Computed values

| Formula | Space group | System | Functional | Volume [Å³ per atom] | experimental value |
|---|---|---|---|---|---|
| rock salt lithium bromide | Fm-3m, No. 225 | - | DFT-r2SCAN | 20.6 | volume = 20.81 Å³/atom (diffraction) |
| cubic Fe6Zn2B | Fm-3m, No. 225 | - | DFT-r2SCAN | 11.6 | - |
| monoclinic Sc2GaC | C2/c, No. 15 | - | DFT-r2SCAN | 17.2 | - |
| monoclinic PbZn4S3Se2 | C2/m, No. 12 | - | PET-OMat-S (machine-learned potential) | 20.5 | - |
| monoclinic molybdenum(V) oxybromide | P21/c, No. 14 | - | r2SCAN+U+rVV10 | 25.4 | - |
| cubic ordered Mo3Ge0.5Si0.5 | Pm-3, No. 200 | - | DFT-HSE06 | 14.6 | - |
| trigonal MnNbCl6 | P-31c, No. 163 | - | r2SCAN+U | 27.1 | - |
| tetragonal BaNi2P2 | I4/mmm, No. 139 | - | DFT-PBEsol | 17.7 | - |
| rhombohedral antimony triselenide | - | - | optB86b-vdW | 27.1 | Sb2Se3 (Pnma): volume = 26.92 Å³/atom (diffraction) |
| BaLaNO | R3m | -0.8% biaxial strain in the (0001) plane | MACE-MPA-0 (machine-learned potential) | 19.8 | - |
| monoclinic MnNi2Pd6 | C2/m, No. 12 | - | DFT-r2SCAN | 14.1 | - |
| HfTi2NbN4 | P3m1 | - | revTPSS | 10.4 | - |
| RbTaF3 | Pm-3m | -2.25% biaxial strain in the (001) plane | PET-OMAD-S (machine-learned potential) | 15.0 | - |
| ScPtZn | Cmcm | - | DFT-HSE06 | 17.3 | - |
| trigonal TiW2CN2 | P3m1, No. 156 | - | AM05 | 10.0 | - |
| cubic Ga8As7N | F-43m, No. 216 | - | DFT-r2SCAN | 21.1 | - |
| LaTaN2O | Fmmm | +0.75% biaxial strain in the (001) plane | PET-MAD-S 1.6+D3(BJ) (machine-learned potential) | 13.1 | - |
| tetragonal ScHfSb | P4/nmm, No. 129 | - | DFT-HSE06 | 22.8 | - |
| BaZrO3 | P21/m | - | DFT-r2SCAN | 21.9 | BaZrO3 (Pm-3m): volume = 14.73 Å³/atom (diffraction) |
| orthorhombic V3Rh2Pd3 | Immm, No. 71 | - | DFT-r2SCAN | 14.2 | - |
| FrAuS | Cmcm | - | r2SCAN+rVV10 | 34.0 | - |
| orthorhombic TiNb2Mo3 | Cmmm, No. 65 | ε_biax = -0.75% in the (010) plane | BEEF-vdW | 16.5 | - |
| Cu2Zn | Cmcm | - | DFT-r2SCAN | 12.1 | - |
| orthorhombic ordered Ge0.5Si0.5O2 | C2221, No. 20 | - | DFT-HSE06 | 15.1 | - |
| SrCrO4 | P21/c | - | r2SCAN+D4 | 14.2 | volume = 14.26 Å³/atom (diffraction) |
| rhombohedral Zr7Cr6 | R-3m, No. 166 | - | DFT-PBEsol | 16.6 | - |
| Mg3VN2Se2 | Pc | - | r2SCAN+rVV10 | 16.1 | - |
| tetragonal Mo2CoRu | I4/mmm, No. 139 | - | DFT-r2SCAN | 13.8 | - |
| monoclinic NbMo5 | C2/m, No. 12 | - | DFT-HSE06 | 15.8 | - |
| α-vanadium(V) oxide | Pmmn, No. 59 | uniaxial [010] strain of +3% | DFT-PBEsol | 12.5 | unstrained V2O5 (Pmmn): volume = 12.91 Å³/atom (diffraction) |
| Y2Zn3In3 | Pmmm | - | DFT-r2SCAN | 21.5 | - |
| MgCdZn2 | I4/mmm | - | BEEF-vdW | 19.2 | - |